Calculated properties

Compound  Space group  Method  Result  experimental value
Mn2O(BO3)  P21/c  r2SCAN+U  maximum integrated spin magnetization within an atomic sphere 4.16 Bohr magnetons; ΔE (lowest non-altermagnetic order minus lowest altermagnetic order) -12 meV per magnetic atom  -
UNiSb2  P4/nmm, #129  r2SCAN meta-GGA  maximum integrated spin magnetization within an atomic sphere 2.40 Bohr magnetons  -
Zr2TiAuN  P4/mmm, #123  r2SCAN meta-GGA  maximum integrated spin magnetization within an atomic sphere 0.49 Bohr magnetons  -
orthorhombic La2CuO4  -  r2SCAN meta-GGA  maximum integrated spin magnetization within an atomic sphere 0.50 Bohr magnetons; average spin splitting within 1 eV below the valence band maximum 0.009 eV; average spin splitting within 1 eV above the conduction band minimum 0.004 eV; ΔE (lowest non-altermagnetic order minus lowest altermagnetic order) 0.0 meV per magnetic atom  ordered moment 0.6 μB (for Cu, neutron diffraction)
Cs3Hg2MnCl9  R-3m, #166  r2SCAN+U+rVV10  maximum integrated spin magnetization within an atomic sphere 4.50 Bohr magnetons  -
Na2Pd2USe4  C2/m, #12  r2SCAN meta-GGA  maximum integrated spin magnetization within an atomic sphere 1.61 Bohr magnetons  -
PbGdCuSe3  Cmcm, #63  r2SCAN+rVV10  maximum integrated spin magnetization within an atomic sphere 6.98 Bohr magnetons; average spin splitting within 1 eV below the valence band maximum 0.010 eV; average spin splitting within 1 eV above the conduction band minimum 0.015 eV; ΔE (lowest non-altermagnetic order minus lowest altermagnetic order) 0.0 meV per magnetic atom  -
ReC2O2I2  R-3  r2SCAN+rVV10  maximum integrated spin magnetization within an atomic sphere 1.97 Bohr magnetons  -